Ce3Al2I2 (C2/m, 28 atoms per cell, 293 K, diffraction) by measurement -> unit cell volume 869.7 Å³, or 31.06 Å³ per atom
ZrBr (R-3m, hexagonal axes, Z = 6, Guinier X-ray powder diffraction) by measurement -> unit cell volume 298.3 Å³, or 24.86 Å³ per atom
Sr2FeClO3 (P4/nmm, 14 atoms per cell, diffraction) by measurement -> unit cell volume 220.1 Å³, or 15.72 Å³ per atom
NaF (rock salt, Fm-3m, Z = 4, X-ray diffraction) by measurement -> unit cell volume 98.29 Å³, or 12.29 Å³ per atom
MnCO3 (rhodochrosite, R-3c, hexagonal axes, Z = 6) by measurement -> unit cell volume 309.6 Å³, or 10.32 Å³ per atom
C8H18Cl3FeN2O6 (C2, Z = 2, 293 K, diffraction) by measurement -> unit cell volume 757.5 Å³, or 9.97 Å³ per atom
PbZrO3 (cubic perovskite, Pm-3m, Z = 1, 520 K) by measurement -> unit cell volume 72.06 Å³, or 14.41 Å³ per atom
ZnH4C4O6 (C2/c, Z = 4, 295 K, diffraction) by measurement -> unit cell volume 616.1 Å³, or 10.27 Å³ per atom
Ba(SbO3)2 (P-31m, 9 atoms per cell, lower of two quoted experimental values) by measurement -> unit cell volume 140.3 Å³, or 15.59 Å³ per atom
Ca3PCl3 (Pm-3m, Z = 1, diffraction) by measurement -> unit cell volume 183.5 Å³, or 26.22 Å³ per atom
Be3Al2Si6O18 (beryl, P6/mcc, Z = 2) by measurement -> unit cell volume 673.6 Å³, or 11.61 Å³ per atom
SmCoB5O10 (P21/c, 68 atoms per cell, diffraction) by measurement -> unit cell volume 616.4 Å³, or 9.06 Å³ per atom